Computed values

Within r²SCAN, LaMg2PtAu (space group I4mm) is found to have an intraband plasma frequency of 4.81 eV, a vF,rms of 5.68 ×10⁵ m/s, a ρ0 × λ of 12.9 ×10⁻¹⁶ Ω m², an ωp,min of 4.74 eV, a highest plasma frequency ωp in any direction of 4.95 eV and an electrical resistivity times electron mean free path (ρ·λ) for transport along the best axis of 12.8 ×10⁻¹⁶ Ω m². Sr4Au3Sb (space group I4/mmm) (-1% biaxial strain in the (001) plane) was studied in HSE06, where its calculated VBM–CBM gap equals 0.00 eV. ZrHfSi₂ (space group Pmn2₁, No. 31) was studied in r²SCAN, where its ε2^inter(0.5 eV) equals 62, its ε2^inter(0.75 eV) equals 48, its ε2^inter(1 eV) equals 38, its ε2^inter(1.25 eV) equals 31, its ε2^inter(1.5 eV) equals 27 and its ε2^inter(2 eV) equals 19. Within HSE06 + spin-orbit coupling, electrons in the conduction band of V₃RbO₈ (space group P2₁/m, No. 11) is found to have a largest ratio of power factor to scattering time at 300 K of 6.8 ×10¹⁰ W/(m K² s), a largest ratio of power factor to scattering time at 600 K of 11 ×10¹⁰ W/(m K² s) and a largest ratio of power factor to scattering time at 900 K of 13 ×10¹⁰ W/(m K² s). Within r²SCAN+rVV10, iridium ditelluride (IrTe₂) (space group P-3m1, No. 164) (nonmagnetic calculation) is found to have a volume per atom of 24.4 Å³ per atom. Experimentally, IrTe2 (C2) has a volume of 23.77 Å³/atom (100 K, diffraction). Within r²SCAN+rVV10, Hf₀.₇₄La₀.₁₇Si₀.₀₉O₁.₁₆₆N₀.₅ glass (remark: a learned potential made the glass) is found to have an average Born dynamical charge of hafnium of 4.74 e, an average Born dynamical charge of lanthanum of 4.32 e, an average Born dynamical charge of nitrogen of -3.10 e, an average Born dynamical charge of oxygen of -2.57 e and an average Born dynamical charge of silicon of 3.38 e. RhSeSO₈ (space group Cm, No. 8) was studied in HSE06+D3(BJ), where its net magnetic moment μ equals 0.09 μB/atom. Within r²SCAN+rVV10, InPmK₂Cl₆ (space group R3, No. 146) is found to have a NN Pm–Cl separation of 2.71 Å, a NN In–Cl separation of 3.05 Å and a NN K–Cl separation of 3.06 Å. Sr2NpO5(OH) (space group P1) was studied in r²SCAN, where its Vzz(Np) equals 58.5 ×10²¹ V/m², its (Vxx − Vyy)/Vzz at the Np site equals 0.92, its Vzz(H) equals 3.58 ×10²¹ V/m², its (Vxx − Vyy)/Vzz at the H site equals 0.03, its magnitude of CQ(H) equals 0.247 MHz and its highest NQR transition frequency for H equals 0.187 MHz. Within r²SCAN+rVV10, ScLiBr₄ (space group P2/m, No. 10) is found to have a magnitude of CQ(Sc) of 15.3 MHz and a highest NQR transition frequency for Sc of 3.28 MHz. The lithium interstitial in vanadium(V) oxide (V₂O₅) (space group Cc, No. 9) was studied in r²SCAN with HSE06 band edges (remark: further charges may be stable), where its zero-phonon line (ZPL) for hole capture at q = 0 equals 2.62 eV, its Franck–Condon shift for hole capture at charge 0 equals 0.58 eV, its average phonon energy ⟨ħω⟩ for hole trapping at a defect of charge 0 equals 100 meV, its lower limit on the Huang–Rhys factor for hole capture by a center of charge 0 equals 5.8, its classical hole capture barrier (q = 0) equals 1.77 eV and its PL peak position for radiative hole capture by the 0 charge state equals 2.03 eV. CoAc₂CeO₆ (space group P2₁/c, No. 14) was studied in r²SCAN+U, where its energy separation to the next valence band of the same spin equals 0.11 eV. Within r²SCAN with HSE06 band edges, silicon on the zinc site in copper zinc silicon sulfide (Cu₂ZnSiS₄) (space group Pmn2₁, No. 31) is found to have an emission FWHM at 300 K for electron capture in charge state +1 of 0.41 eV. Cu₂YLaO₂S₂ (space group P4mm, No. 99) was studied in r²SCAN, where its high-frequency relative permittivity equals 6.60, its vibrational part of the static dielectric constant equals 14.5, its n equals 2.57, its Δn equals 0.219, its reflectivity below the band gap equals 0.193 and its electronic polarizability αe equals 19.9 Å³ per formula unit. Within r²SCAN, Mg2NiAl3 (space group P63/mmc) is found to have an ε2^inter(0.5 eV) of 52, an ε2^inter(0.75 eV) of 44, an ε2^inter(1 eV) of 56, an ε2^inter(1.25 eV) of 43, an ε2^inter(1.5 eV) of 35 and an ε2^inter(2 eV) of 32. Within r²SCAN, Al₃ZrHf₄C₇ (space group P3m1, No. 156) is found to have a modulus of rigidity (G) of 170 GPa and a tensile modulus of 405 GPa. columbite-type CaNb₂O₆(010) deposited on wolframite-type InNbO₄(110) was studied in r²SCAN+rVV10 with HSE06 band edges, where its valence band offset Ev(film) − Ev(substrate) equals -0.86 eV and its conduction band offset Ec(film) − Ec(substrate) equals -0.44 eV. Within optB86b-vdW, AuPbCl3 (space group Pm) is found to have a ΔHf of -0.81 eV atom⁻¹. wadsleyite (Mg2SiO4) (space group Imma) was studied in r²SCAN, where its high-frequency relative permittivity equals 2.87, its vibrational part of the static dielectric constant equals 4.75, its n equals 1.70, its Δn equals 0.015, its reflectivity below the band gap equals 0.067 and its electronic polarizability αe equals 6.17 Å³ per formula unit. When Mg2SiO4 (Imma) is measured, the refractive index is 1.702 (β, polycrystal, at 589 nm, mean index, very fine-grained pseudo-isotropic sample). When Mg2SiO4 (forsterite, Pnma) is measured, the size of the birefringence is 0.035 (at 589 nm, gamma minus alpha). cubic AlAs(100) deposited on cubic ZnTe(110) was studied in r²SCAN+rVV10 with HSE06 band edges, where its valence band offset Ev(film) − Ev(substrate) equals -0.310 eV and its conduction band offset Ec(film) − Ec(substrate) equals -0.364 eV. Sr₃SbAs (space group P2₁/c, No. 14) was studied in r²SCAN+rVV10 (remark: without LO-TO splitting), where its top zone-centre optical mode equals 172 cm-1. pyrite copper disulfide was studied in r²SCAN+rVV10, where its CIELAB lightness L* equals 42, its redness (a*) equals -1, its CIELAB b* equals -29 and its CIE 1976 a,b chroma equals 29. Within r²SCAN+rVV10, LiSnN₃H₆ (space group P2₁/c, No. 14) is found to have a hole eff. mass (2° from bc-plane normal) of 2.0 m₀, an effective mass of holes at 2° to the c-axis of 2.8 m₀ and a hole effective mass along the b axis of 8.2 m₀. CeLi₂Se₂S (space group Cmmm, No. 65) was studied in r²SCAN, where its NN Li–S separation equals 2.66 Å, its NN Li–Se separation equals 2.70 Å and its NN Ce–S separation equals 2.75 Å. InNiMg₃ (space group Pmma, No. 51) was studied in r²SCAN, where its reflection dip wavelength λ_dip equals 600 nm and its reflectance at the dip equals 67 %. Ba5PtAu2O (space group Cmc21) was studied in r²SCAN, where its 5p-projected electron count per Ba site in the occupied bands equals 5.9, its band center ε_5p − EF of occupied Ba states equals -14.05 eV, its 5d-projected electron count per Pt site in the occupied bands equals 9.5, its band center ε_5d − EF of occupied Pt states equals -2.91 eV, its 5d-projected electron count per Au site in the occupied bands equals 9.9 and its band center ε_5d − EF of occupied Au states equals -4.46 eV. Zn₂La₅ (space group Ibam, No. 72) was studied in r²SCAN, where its ρ equals 6.46 g/cm3. Within r²SCAN + spin-orbit coupling, electrons in the conduction band of PbAgTb (space group P6₃mc, No. 186) (remark: The undoped crystal's own electrons and holes change the coefficient by 10 μV/K or more up to 10²¹ per cm³ at 300 K, up to 10²¹ at 600 K and up to 10²¹ at 900 K, and the second set's often at heavier doping and lower temperature too. Those values hang on the overlap, and on giving electrons and holes the same relaxation time. r2SCAN can close a real gap. In the DFT code and without spin-orbit coupling, HSE06 gives these bands no gap) is found to have a S at carrier concentration 1e+18 cm⁻³ and T = 900 K of -33 μV/K, a S at carrier concentration 1e+19 cm⁻³ and T = 900 K of -33 μV/K, a S at carrier concentration 1e+20 cm⁻³ and T = 900 K of -35 μV/K and a S at carrier concentration 1e+21 cm⁻³ and T = 900 K of -43 μV/K. Within r²SCAN+rVV10, tetragonal Ta₂Ni(101) on top of cubic CsPbF₃(100) (remark: this method failed a lab check: work of separation) is found to have an interface separation energy of 1.98 J/m2. Within r²SCAN, Ca₄SbBr₅ (space group C2/m, No. 12) is found to have a CBM effective mass of 0.48 m₀. Within r²SCAN+rVV10, C9H7NO4 (space group P21) is found to have a 2p-projected electron count per C site in the occupied bands of 2.7, a normalized first moment of the occupied C 2p projected density of states about the VBM of -4.54 eV, a 1s-projected electron count per H site in the occupied bands of 0.6, a normalized first moment of the occupied H 1s projected density of states about the VBM of -5.61 eV, a 2p-projected electron count per O site in the occupied bands of 4.5 and a normalized first moment of the occupied O 2p projected density of states about the VBM of -3.67 eV. CrSmS₃ (space group Pnma, No. 62) (temp. 600 K) was studied in r²SCAN, where its cubic anharmonic force as a percentage of the harmonic force at classical thermal displacements equals 22, its 4ph percentage of the scattering rate of heat-carrying modes equals 9 and its tunnelling contribution as a percentage of thermal conductivity equals 12.